Calculated properties

[HSE] C10H14DyN3O10 (P-1, #2) (remark: 4f levels left out): calculated least direct gap = 3.50 eV
[r²SCAN] Ba2MnAlN3 (Cmce, #64): calculated least direct gap = 0.56 eV
[HSE] Tl2HgF4 (Cmmm): calculated least direct gap = 3.71 eV, calculated band gap with spin-orbit coupling = 2.86 eV, calculated least direct gap with spin-orbit coupling = 3.52 eV
[HSE] Cs2KPb3Po(CO3)2F3 (P3m1, #156): calculated least direct gap = 1.65 eV
[r2SCAN+U+rVV10] MnZr2Cl6 (P-3m1, #164): calculated least direct gap = 1.22 eV, calculated band gap with spin-orbit coupling = 1.12 eV
[HSE] CuNiF8 (C2/c): calculated least direct gap = 2.43 eV
[HSE] ordered Y2Te2.5Se0.5 (C2/m, #12): calculated least direct gap = 0.32 eV, calculated band gap with spin-orbit coupling = 0.00 eV
[HSE] Bi2O3 (Pm): calculated least direct gap = 3.23 eV, calculated band gap with spin-orbit coupling = 2.58 eV, calculated least direct gap with spin-orbit coupling = 3.09 eV; vs observed: Bi2O3 (phase not stated): band gap 2.8 eV (n-type); Bi2O3 (β, tetragonal, P-421c): band gap 2.58 eV
[HSE] Ga2SnTe (I-42d, #122): calculated least direct gap = 0.70 eV
[r²SCAN] CsNbN2 (Fd-3m, #227): calculated least direct gap = 2.02 eV
[r2SCANh] wolframite-type magnesium molybdate (P2/c, #13): calculated least direct gap = 3.82 eV, calculated band gap with spin-orbit coupling = 3.79 eV, density = 4.73 g/cm³, energy above competing phases = 9 meV/atom; vs observed: MgMoO4 (C2/m): optical gap 4.97 eV (the energy at which the edge's Urbach tails converge, from 100 to 500 K, by optical absorption, on a single crystal)
[HSEsol] Mg3SeS2 (P-3m1, #164): calculated least direct gap = 3.91 eV, density = 3.30 g/cm³, energy above competing phases = 11 meV/atom